1. CdCr₂Se₄ spinel, with r2SCAN cell and atomic positions: LC-ωPBE computed energy band gap 5.51 eV; vs lab value: band gap = 1.3 eV (300 K)
2. Fr₂Tl₂I₃Br (space group #6), -1% strain applied along the [001] axis: HSE06 hybrid DFT computed energy band gap 3.73 eV
3. NaSr2InBr6 (space group R3): HSE06 hybrid DFT computed energy band gap 4.10 eV
4. C₁₆H₂₀N₂ (space group #14): r2SCAN+rVV10 computed energy band gap 3.00 eV
5. MgTi₂Pd₃ (space group #123): DFT (PBEsol) computed energy band gap 0.00 eV
6. Cr₂P₃ (space group #12): HSE06 hybrid DFT computed energy band gap 0.00 eV
7. InSiO3 (space group P-31m): HSE06 hybrid DFT computed energy band gap 4.35 eV
8. Cd5Zn2S6Se (space group R3m), -3% uniaxial strain along [0001]: r2SCAN meta-GGA computed energy band gap 1.62 eV
9. V₂CrRu (space group #225): r2SCAN meta-GGA computed energy band gap 0.00 eV
10. NiCr₅O₉ (space group #147): HSE06 hybrid DFT computed energy band gap 1.72 eV
11. L10 NiFe, [100], [001] shear strain component = +1.12%: OFR2 computed energy band gap 0.00 eV
12. CB₄Cl₆O (space group #160): CAM-B3LYP computed energy band gap 8.55 eV